Simulation summary

r²SCAN+D4 predicts that FGaO [No. 62] has a ΔEf of -2.5 eV atom⁻¹. r2SCAN predicts that LiMnSi2O6 [C2/c] has a largest atom-resolved magnetic moment of 3.23 μB, a saturation magnetization of 0.00 T and an energy by which FM order is favored over the best competing order of -5.3 meV per magnetic atom. rSCAN predicts that FePV [No. 216] has an average volume per atom of 12 Å³/atom. PBE gives AuIO4 [No. 15] a density ρ of 7.05 g/cm³, a ΔE vs. competing phases of 83 meV/atom and a cohesive energy of 2.91 eV atom⁻¹. r2SCAN gives AlMnSi [No. 129] a ΔEf of -0.3 eV atom⁻¹. r2SCAN predicts that potassium metaantimonate (KSbO3) [No. 227] has a density ρ of 4.81 g/cm³, a ΔE vs. competing phases of 20 meV/atom and a cohesive energy of 4.15 eV atom⁻¹. r2SCAN predicts that IrO3Tl [No. 194] (wavelength: 633, thickness: 10) has a yellowness (b*) of -8, a chroma C* of 8, an α_sol (flat surface) of 69 %, a daylight transmittance at a film thickness of 10 nm of 76 %, a photon-energy span of the hyperbolic band of 1.03 eV and a polarised reflectance contrast ΔR at 633 nm of 16 points. r²SCAN+rVV10 predicts that vacancy-ordered double perovskite cesium hexachlorotellurate has an average volume per atom of 31 Å³/atom. As measured, it has a volume of 31.65 Å³/atom (diffraction). PBEsol predicts that hcp cadmium metal [No. 194] (+1.6% uniaxial strain along [0001]) has an a of 2.933 Å, a c-axis lattice parameter of 5.737 Å, a density ρ of 8.735 g/cm³, an average nearest-neighbor distance ⟨dNN⟩ of 2.933 Å, a shortest Cd–neighbor distance in the first coordination shell of 2.933 Å and a longest center-to-vertex distance in the Cd coordination polyhedron of 3.331 Å. In the lab, unstrained Cd (hcp, P63/mmc) shows a = 2.98, c = 5.62 Å (298 K) and a density of 8642 kg/m³, or 8.642 g/cm³ (299 K). r2SCAN predicts that Cd3Sm [No. 194] has a density ρ of 8.45 g/cm³, a ΔE vs. competing phases of -3 meV/atom and a density of states at the Fermi level of 0.50 per eV per atom. PBEsol predicts that CsCl-type MgY has a dimensionless electron–phonon coupling λel-ph of 0.528 and an electronic MFP λe (T = 300 K) of 2.670 nm. PBEsol predicts that wurtzite zinc(II) oxide has a compression modulus of 145 GPa. Experimentally, ZnO (P63mc) has a bulk modulus of 139.4 GPa (zincite, polycrystal, 298 K, adiabatic, 99% dense, ultrasonic interferometry).